Computed values

orthorhombic V3CN2 (Amm2)
functional: r²SCAN
electron-phonon interaction constant lambda: 0.309
300 K electron mean free path: 7.488 nm

cubic AuBe (P2_13)
functional: PBEsol
electron-phonon interaction constant lambda: 0.627
300 K electron mean free path: 7.662 nm
lab value: electron–phonon coupling constant 0.54 (cubic FeSi-type B20, by McMillan's formula, specific heat and McMillan inversion)